| Compound | Space group | Case | Theory | Calculated band gap [eV] | experiment |
|---|---|---|---|---|---|
| SnSi<sub>3</sub> | P3m1 | - | r2SCAN meta-GGA | 0.15 | - |
| MgAlSi | P4/nmm | - | PBE+D3(BJ) | 0.00 | - |
| RbNaO | R-3m | - | HSE06 hybrid DFT | 2.07 | - |
| rock salt CaSe | Fm-3m | P = 2 GPa | GW (G0W0 from PBE) | 3.47 | CaSe (NaCl type, Fm-3m) at ambient pressure: band gap = 3.85 eV (single crystal, 2 K, indirect, X conduction band to Γ valence band) |
| BaBi<sub>2</sub>O<sub>6</sub> | P-31m | - | rev-vdW-DF2 | 1.31 | band gap = 2.6 eV (powder, 295 K, diffuse reflectance) |
| Li<sub>2</sub>GeSiO<sub>4</sub> | Cm | - | r2SCAN meta-GGA | 4.35 | - |
| BiCuS<sub>2</sub> | P-3m1 | - | HSE06 hybrid DFT | 0.99 | BiCuS2 (Pnma): band gap = 1.65 eV |
| CdTe | P6<sub>4</sub>22 | - | HSE06 hybrid DFT | 0.92 | CdTe (F-43m): band gap = 1.4 eV (p-type electrode) |